Task: estimate the PBE+D3 result for hcp Co.
Answer: longitudinal speed of sound 6.48 km/s, transverse speed of sound 3.55 km/s and Debye temperature 535 K
As measured, it has a longitudinal speed of sound of 5798 m/s (hcp, polycrystal), a transverse speed of sound of 3.1 km/s (293 K) and a Debye temperature of 445 K (compiled low-temperature limit).

Q: What does AM05 give for Cu3MgO6H6Cl2 in P-3m1?
A: The longitudinal speed of sound is 4.84 km/s, the transverse speed of sound is 2.74 km/s and the Debye temperature is 405 K.

Task: estimate the RPBE result for full-Heusler Ni2HfSn in Fm-3m.
Answer: longitudinal speed of sound 4.33 km/s, transverse speed of sound 2.04 km/s and Debye temperature 266 K
In experiments on Ni2HfSn (Fm-3m), the Debye temperature is 280 K (calorimetric, low-temperature specific heat).